Simulation summary

Compound; Symmetry; Case; Functional; Result; observed
La₂HfTe₄Se; #62; -; the study of doping limits (r²SCAN+rVV10, against HSE06's band edges); "p-type doping limit above the valence-band top -0.19 eV; n-type doping limit below the conduction-band bottom -0.19 eV"; -
NaScSiS4; P21/m; -; DFT-r2SCAN; "nearest neighbours (Si–S) 2.08 Å; nearest neighbours (Sc–S) 2.57 Å; nearest neighbours (Na–S) 2.84 Å"; -
BaSc₆Ge₂N₄; #123; -; DFT-r2SCAN; energy of formation -1.50 eV per atom; -
Nb₃C₃Sb; #139; -; DFT-r2SCAN; computed band gap 0.00 eV; -
UNi2Sn; Fm-3m; -; DFT-r2SCAN; bulk modulus 134 GPa; -
Y₂MgSe₄; #62; -; DFT-r2SCAN; r2SCAN gap without the coupling 2.46 eV; -
SrBi2O(BO3)2; P63/m; -; r²SCAN+rVV10; "electron density of states mass 4.4 m_e; effective density of conduction states at 300 K 2.3e+20 per cm³; distance to the next conduction band 0.00 eV; hole mass 1.4 m_e; hole density of states mass 2.9 m_e; effective density of valence states at 300 K 1.3e+20 per cm³"; -
CoAgSnGe₂; #1; -; the learned potential PET-OMATPES, at its own relaxed structure and not DFT's; "volume in a learned potential, at its own relaxed structure 20.04 Å³ per atom; formation energy in a learned potential, at its own relaxed structures 0.052 eV per atom; energy above rivals in a learned potential, at its own relaxed structures 94 meV per atom"; -
Ag₂Cu(NO₃)₄; #2; -; DFT-r2SCAN; net moment 0.05 μB per atom; -
HoAsSe; #62; -; DFT-r2SCAN; "elastic constant (C11) 147 GPa; elastic constant (C12) 41.9 GPa; elastic constant (C13) 43.0 GPa; elastic constant (C22) 165 GPa; elastic constant (C23) 54.9 GPa; elastic constant (C33) 153 GPa"; -
V₃Cu₂N; #213; -; DFT-r2SCAN; "states at the Fermi level per eV per atom of its element (V 3d) 1.25; states at the Fermi level per eV per atom of its element (Cu 3d) 0.26; states at the Fermi level per eV per atom of its element (N 2p) 0.10"; -
MnCoSi; #189; -; DFT-r2SCAN; "mean Bader charge (Mn) 0.67 e; mean Bader charge (Co) -0.40 e; mean Bader charge (Si) -0.27 e"; -
TlPbUBr₆; #163; -; r²SCAN+U; "electrons per atom (filled shells, U 6d) 1.7; electrons per atom (filled shells, U 5f) 3.2; band centre from the valence band top (filled shells, U 5f) -0.13 eV; electrons per atom (filled shells, Br 4p) 5.4; band centre from the valence band top (filled shells, Br 4p) -3.33 eV"; -
ZrAuGa; #194; neutral gallium-site vacancy, at the Ga-rich extreme; DFT-r2SCAN; "unrelaxed formation energy 2.31 eV; change of net moment 0.5 μB"; -
KNb3O8; Cmcm; -; DFT-r2SCAN; volume 15.1 Å³ per atom; volume = 14.91 Å³/atom (diffraction)
Ni₂In₃; #164; -; DFT-r2SCAN; energy of formation -0.23 eV per atom; formation enthalpy = -103.6 kJ/mol (298.15 K, experimental value quoted from Schmid)